DFT results

Within r2SCAN meta-GGA, Ca2RhAl3 [R-3m] is found to have a C$_{abs}$/V of a small sphere in water (400–700 nm) of 24 μm²/μm³ and a C$_{abs}$/V of a small sphere in water (700–1350 nm) of 5.6 μm²/μm³.

B$_{2}$CY(1 0 0) [Pbam, No. 55] (10.0 Å film) was studied in HSE06 hybrid DFT, where its computed VBM–CBM gap equals 0.0 eV.

As measured, BaSi2 (P6/mmm) has a volume of 26.87 Å³/atom (diffraction). BaSi$_{2}$ (barium disilicide) [P6/mmm, No. 191] was studied in DFT-LDA, where its mean atomic volume equals 24 Å³ per atom.

Cu$_{2}$In$_{4}$Ni [R$\bar{3}$m, No. 166] (on the lattice of NiAu2In4) was studied in HSE06 hybrid DFT, where its min. optical phonon freq. at Γ (imag. as negative) equals 55.85 cm⁻¹.

FeS$_{4}$V$_{2}$ [P1, No. 1] was studied in r2SCAN meta-GGA, where its hole effective density of states (Nv) at 300 K equals 1.5e+20 per cm³, its energy separation to the next valence band of the same spin equals 0.08 eV and its absolute energy difference between the majority- and minority-spin VBMs equals 0.04 eV.

Within r²SCAN+U, CaMnO$_{8}$P$_{2}$Sr [P$\bar{1}$, No. 2] is found to have a modulus of elasticity in shear of 36.9 GPa, an E-modulus of 95.9 GPa, a negative ratio of transverse to axial strain of 0.30, a ρ of 3.69 g/cm3, a bulk modulus under hydrostatic loading of 77.4 GPa and a universal anisotropy index (5G_V/G$_{R}$ + K$_{V}$/K$_{R}$ − 6) of 0.38.

BaCo$_{2}$O$_{7}$Si$_{2}$ [C2/c, No. 15] was studied in r²SCAN+U and HSE06, where its low-frequency dielectric constant equals 9.

Bi$_{4}$FeS$_{7}$ [C2/m, No. 12] was studied in r2SCAN meta-GGA, where its highest phonon frequency ω$_{max}$ equals 318 cm⁻¹ and its highest LO phonon frequency at Γ equals 317 cm⁻¹.

Within r2SCAN meta-GGA, O$_{12}$Pr$_{3}$Sb$_{5}$ [I$\bar{4}$3m, No. 217] (at 300 K) is found to have an ω at 50% κ$_{ph}$ accumulation of 30 cm⁻¹ and an ω at 90% κ$_{ph}$ accumulation of 123 cm⁻¹.

Within r2SCAN meta-GGA, Ca$_{6}$N$_{5}$Ru [Cmcm, No. 63] is found to have an effective hole mass parallel to b of 6.8 m₀ and a hole effective mass along [100] of 19 m₀.

Within r²SCAN shifted to the HSE06 gap, Cu$_{2}$O$_{2}$Pr$_{2}$SeTe [P4mm, No. 99] (remark: 4f levels left out) is found to have a computed absorption onset relative to the band gap of 0.39 eV, a lowest photon energy with direct absorption coefficient α$_{dir}$ ≥ 10 μm⁻¹ of 3.27 eV, an absorption coefficient at 589 nm from direct transitions of 0.00 per μm and a maximum theoretical PV efficiency for a 0.5-micrometer-thick absorber (direct absorption only) of 12.5 %.

F$_{6}$KRh [R$\bar{3}$, No. 148] (at 10 GPa) was studied in MS0, where its magnetization M equals 0.2 μ_B/atom.

Within r2SCAN meta-GGA, AlBaGeZn$_{2}$ [Imm2, No. 44] is found to have a mean atomic volume of 22 Å³ per atom.

Electrons in Lu2Sn2O7 [Fd-3m] was studied in r²SCAN+SOC, where its Seebeck coefficient at 900 K and a carrier concentration of 1e+18 cm⁻³ equals -498 μV K⁻¹, its Seebeck coefficient at 900 K and a carrier concentration of 1e+19 cm⁻³ equals -302 μV K⁻¹ and its Seebeck coefficient at 900 K and a carrier concentration of 1e+20 cm⁻³ equals -128 μV K⁻¹.

CoCuF$_{6}$Rb$_{2}$ [Cmmm, No. 65] was studied in HSE06 hybrid DFT, where its magnitude of the largest Co magnetic moment within atomic spheres equals 2.62 μB and its magnitude of the largest Cu magnetic moment within atomic spheres equals 0.81 μB.

Within r²SCAN+rVV10, PdSbSr [P6$_{3}$/mmc, No. 194] (remark: metallic, and in good metals electrons carry most of the heat) is found to have an electronic part of the thermal conductivity (WF law, r2SCAN, 300 K) of 22 W/m·K, a K/G of 2.59, a longitudinal elastic wave velocity (v$_{l}$) of 3.81 km/s, a S-wave velocity V$_{S}$ of 1.93 km/s, a v$_{m}$ of 2.16 km/s, a Debye temp. of 214 K and a minimum phonon thermal conductivity of 0.47 W/m·K.

Within r²SCAN+rVV10, BaNpO4 [Pbcm] (remark: without scattering by spins) is found to have a lattice thermal conductivity along the a axis at 300 K from the Boltzmann transport equation with r2SCAN of 2.64 W/m·K, a lattice contribution to the thermal conductivity along b at 300 K (Boltzmann transport, r2SCAN meta-GGA) of 4.12 W/m·K, a lattice thermal conductivity along [001] at 300 K obtained by solving the BTE with r2SCAN force constants of 4.30 W/m·K, an isotropic average of the lattice thermal conductivity tensor at 300 K without isotopic disorder (phonon Boltzmann equation, r2SCAN meta-GGA) of 3.71 W/m·K and a largest principal value of the r2SCAN BTE lattice thermal conductivity tensor at 300 K of 4.30 W/m·K.

As measured, Co2FeSi (Fm-3m) has a saturation moment per atom of 1.49 μB (at 4.2 or 5 K). Within BLYP, Co$_{2}$FeSi [Fm$\bar{3}$m, No. 225] is found to have a magnetization M of 1.4 μ_B/atom.

Within HSE06 hybrid DFT, In2GaP3 [I-4m2] is found to have a computed smallest direct gap of 1.630 eV.

Within r2SCAN meta-GGA, Ca$_{3}$PdZn [P2$_{1}$/m, No. 11] is found to have a N(E$_{F}$) of 0.64 per eV per atom.

Within r2SCAN meta-GGA, ordered Cd$_{0.75}$Zn$_{0.25}$Te$_{0.75}$S$_{0.25}$ [Pmm2, No. 25] is found to have a min. optical phonon freq. at Γ (imag. as negative) of 31.47 cm⁻¹.

Within r²SCAN+SOC, Cu$_{2}$Ni$_{9}$Zn [P4/mmm, No. 123] is found to have a Cu orbital moment for magnetization along the c axis of 0.002 μB and a Cu orbital moment for magnetization along the a axis of 0.003 μB.

Ag$_{2}$HfZn$_{3}$ [P4/mmm, No. 123] was studied in r2SCAN meta-GGA, where its Re ε$_{r}$ at 633 nm wavelength equals -15 and its imaginary part of the dielectric function at 633 nm equals 11.

KSrRhH6 [F-43m] (+1% biaxial strain in the (110) plane) was studied in DFT (PBEsol), where its mean atomic volume equals 13 Å³ per atom.

CaLi$_{2}$N$_{6}$Na$_{2}$Si$_{2}$Sr$_{2}$ [Cm, No. 8] was studied in PBEsol ΔSCF, scaled to measurement, where its estimated lowest 4f→5d absorption energy of Ce³⁺ equals 2.67 eV.

Ba2TiTe4 [P21/m] was studied in r²SCAN+rVV10, where its slope of E$_{g}$ versus pressure equals -80.6 meV/GPa, its computed bandgap volume deformation potential α$_{V}$ equals 1.96 eV, its computed dE_g^dir/d ln V equals 1.92 eV and its bulk modulus under hydrostatic loading equals 24.4 GPa.

Within r²SCAN+rVV10, P4/mmm NbIr(110) on P-3m1 CaCd2Sb2(0001) (remark: this method failed a lab check: work of separation) is found to have an ideal work of separation of 2.25 J m⁻².

Within DFT (PBEsol), Al$_{3}$Cu$_{2}$RhZr$_{3}$ [P$\bar{6}$2m, No. 189] is found to have an elastic stiffness constant C$_{33}$ of 189.3 GPa, an elastic stiffness constant C$_{44}$ of 96.14 GPa, a Poisson's ratio (Hill) of 0.292, an isotropic aggregate V$_{P}$ of 5.950 km/s, a polycrystalline transverse sound velocity of 3.224 km/s and a Debye temperature from elastic constants of 421.0 K.

Within time-dependent r²SCAN, COsRe$_{2}$ [P$\bar{6}$m2, No. 187] is found to have a TDDFT principal electron energy-loss peak position of 30.3 eV.

ZrMn4In [F-43m] (spins up-up-down-down) was studied in r2SCAN meta-GGA (remark: doubtful), where its mean atomic volume equals 16 Å³ per atom.

NNd$_{3}$S$_{3}$ [Pnma, No. 62] was studied in r2SCAN meta-GGA, where its low-frequency dielectric constant equals 19.

pyrite-type zinc diselenide [Pa$\bar{3}$, No. 205] was studied in HSE06 hybrid DFT, where its computed VBM–CBM gap equals 1.7 eV.